{"formula": "epsilon-indium monoselenide", "case": "Se-site Fe (FeSe) (site 1 of 2), 6.25% Fe", "observed": "undoped InSe (P-6m2): band gap 1.31 eV (4 K, near-band-edge photoluminescence peak)", "xc": "hybrid DFT (HSE06)", "calculated widest gap in the density of states around E_F [eV]": 0.609, "calculated HOMO-LUMO energy gap ΔE_HL [eV]": 0.000, "net spin magnetization integrated over the cell [μB]": 4, "highest spin magnetic moment among all atomic sites [μB]": 3.392}